Simulation summary

We ran PBEsol+D3 on cubic BAs (space group F-43m) (+3% uniaxial strain along [001], other dimensions held) and found that its lowest optical-branch frequency at the BZ center (negative for an imaginary mode) is 679.2 cm^-1. When In5Ga2As2Sb5 (space group R3m, no. 160) is calculated with MACE-MPA-0 (machine-learned potential), the lowest optical-branch frequency at the BZ center (negative for an imaginary mode) is 21.03 cm^-1. When antiperovskite AlTi3C (+0.75% uniaxial deformation along [110]) is calculated with GGA-PBEsol, the lowest optical-branch frequency at the BZ center (negative for an imaginary mode) is 224.5 cm^-1. We ran PET-MAD-S 1.6 (machine-learned potential) on In2GeTe (space group I-42d, no. 122) ((001)-plane biaxial strain: -1.6%) and found that its lowest optical-branch frequency at the BZ center (negative for an imaginary mode) is 37.71 cm^-1. We ran PET-MAD-S 1.6 (machine-learned potential) on Al2GaYN4 (space group P-42m, no. 111) and found that its lowest optical-branch frequency at the BZ center (negative for an imaginary mode) is 182.8 cm^-1, its direction-averaged lattice contribution to the thermal conductivity at 300 K is 45.05 W/m-K, its κL (⊥ c, 300 K) is 47.11 W/m-K, its c-axis lattice thermal conductivity at 300 K is 40.92 W/m-K and its orientation-averaged phonon thermal conductivity at 300 K for isotopically pure material is 45.61 W/m-K. We ran HSE06+D3 on SiF4 (space group I-43m, no. 217) (pressurized to 8 GPa) and found that its lowest optical-branch frequency at the BZ center (negative for an imaginary mode) is 226.8 cm^-1. When Cs2HgGeSe4 (space group I-42m) is calculated with GGA-PBEsol, the lowest optical-branch frequency at the BZ center (negative for an imaginary mode) is 34.50 cm^-1. We ran PET-OMat-S (machine-learned potential) on HgCdSe2 (space group P4/mmm, no. 123) and found that its lowest optical-branch frequency at the BZ center (negative for an imaginary mode) is 33.80 cm^-1. We ran PET-OMat-S (machine-learned potential) on CuMoTi (space group P4/nmm, no. 129) and found that its lowest optical-branch frequency at the BZ center (negative for an imaginary mode) is 112.4 cm^-1. When Zr2CoIr3In2 (space group C222) (+3% biaxial strain in the (010) plane) is calculated with r2SCAN meta-GGA, the lowest optical-branch frequency at the BZ center (negative for an imaginary mode) is 55.51 cm^-1. We ran GGA-PBEsol on Bi2O2Se (space group I4/mmm) (-1.5% biaxial strain in the (110) plane) and found that its lowest optical-branch frequency at the BZ center (negative for an imaginary mode) is 57.78 cm^-1, its direction-averaged lattice contribution to the thermal conductivity at 300 K is 3.550 W/m-K, its κL (⊥ c, 300 K) is 4.353 W/m-K, its c-axis lattice thermal conductivity at 300 K is 1.945 W/m-K and its orientation-averaged phonon thermal conductivity at 300 K for isotopically pure material is 3.587 W/m-K. As measured, unstrained Bi2O2Se (I4/mmm) has a thermal conductivity of 1 W/(m K) (polycrystal, 295 K, measured total). As measured, unstrained Bi2O2Se (I4/mmm) has a thermal conductivity of 1.74 W/(m K) (single crystal, in the basal plane, 300 K, frequency-domain thermoreflectance) and a thermal conductivity of 0.92 W/(m K) (single crystal, along c, 300 K, frequency-domain thermoreflectance). We ran HSE06 hybrid DFT on InZnRbBr6 (space group P312, no. 149) and found that its lowest optical-branch frequency at the BZ center (negative for an imaginary mode) is 43.43 cm^-1. When AlBAsSb (space group R3m, no. 160) is calculated with SevenNet-0 (machine-learned potential) (remark: doubtful: it relaxed to a cell whose proportions differ from the given one's by over 8%), the lowest optical-branch frequency at the BZ center (negative for an imaginary mode) is 70.59 cm^-1. When SrPbCu2O2S2 (space group P3m1) is calculated with rVV10, the lowest optical-branch frequency at the BZ center (negative for an imaginary mode) is 39.78 cm^-1. When fluorite-type Al2Pt (space group Fm-3m, no. 225) is calculated with SevenNet-l3i5 (machine-learned potential), the lowest optical-branch frequency at the BZ center (negative for an imaginary mode) is 194.5 cm^-1. When CuCs3F6 (space group P-1, no. 2) (pressurized to 2 GPa) is calculated with GGA-PBEsol, the lowest optical-branch frequency at the BZ center (negative for an imaginary mode) is 39.14 cm^-1.